DFT results

crystal  symmetry  case  experiment  method  atomic volume [Å3/atom]
CrNiPt3  Cmcm  -  -  r²SCAN  14.0
Cs2BaCdAs2  C2  -  -  HSE06  39.7
cubic Cu₇Sn  Fm3̄m, no. 225  -  -  HSE12  13.3
rhombohedral GdScO₂  R3̄m, no. 166  -  -  r²SCAN  17.4
CsTlZnI4  P21/m  -  -  r2SCAN+rVV10  41.3
tetragonal La₄O₅  I4/m, no. 87  -  -  PBEsol  17.9
rhombohedral strontium zinc oxide  R3̄m, no. 166  +2% equibiaxial strain in (101̄0)  unstrained SrZnO2 (Pnma): volume 13.90 Å³/atom (diffraction)  HSE06  19.4
monoclinic K₂Y₄Cu₄Se₉  C2/m, no. 12  -  -  r²SCAN  23.9